Crystal & Space group & System & Method & Volume [Å³/atom] & observed \\
\hline
F6HgU & P4_2/m & - & r2SCAN+U & 14.5 & - \\
Al4C4Y & P-3m1 & - & r²SCAN & 12.4 & - \\
Cl2Zn & P-3m1 & - & r2SCAN+rVV10 & 20.9 & Cl2Zn (P21/c): volume 25.33 Å³/atom (diffraction) \\
Ga2Li2Os & R-3m & - & r²SCAN & 14.2 & - \\
CFe4VZn3 & P4/mmm & - & GGA-PBE & 11.8 & - \\
FeMnO8Re2 & P-1 & - & r2SCAN+U & 11.1 & - \\
Lu4V3ReO14 & R-3m & - & PBE0 & 11.2 & - \\
CdKN3O6 & R3 & - & r²SCAN & 13.7 & volume 13.80 Å³/atom (diffraction) \\
1T-LiTiS2 & P-3m1 & - & RPBE & 16.5 & volume 16.03 Å³/atom (diffraction) \\
Mg2Si & Fm-3m & +0.8% uniaxial strain parallel to [111] & GGA-PBEsol & 21.2 & unstrained Mg2Si (Fm-3m): volume 21.22 Å³/atom (diffraction) \\
Ti2RuAl & P3m1 & - & PET-MAD-S 1.6 (machine-learned potential) & 15.9 & - \\
NTa & I4_1md & - & PET-OMAD-S (machine-learned potential) & 10.7 & NTa (P6/mmm): volume 11.28 Å³/atom (diffraction) \\
hexagonal K3Sb & - & - & GGA-PBEsol & 41.9 & volume 42.02 Å³/atom (diffraction) \\
Au2BaS4Sn & C222_1 & - & GGA-PBE & 26.8 & - \\
N2TaV & Pmm2 & - & r²SCAN & 9.7 & - \\
rock-salt CaS & - & - & PBE+D4 & 22.7 & volume 23.03 Å³/atom (diffraction) \\
AcGe3Ni & I4mm & - & r²SCAN & 19.7 & - \\
BCo4Lu & Cmmm & spin polarization neglected & r²SCAN & 11.5 & - \\
ReSb2Sc6 & P-62m & - & GGA-PBE & 22.7 & - \\
2H-LiNbSe2 & P6_3/mmc & - & r2SCAN+rVV10 & 18.0 & - \\
GaS & C2/m & - & r2SCAN+rVV10 & 21.4 & GaS (P63/mmc): volume 21.57 Å³/atom (diffraction) \\
MgNa2Se2 & Pbcn & - & r²SCAN & 25.9 & - \\
YMoF6 & Fm-3m & - & r²SCAN & 18.8 & - \\
Zr4Al2CN & P-3m1 & - & PET-MAD-S 1.6 (machine-learned potential) & 16.9 & - \\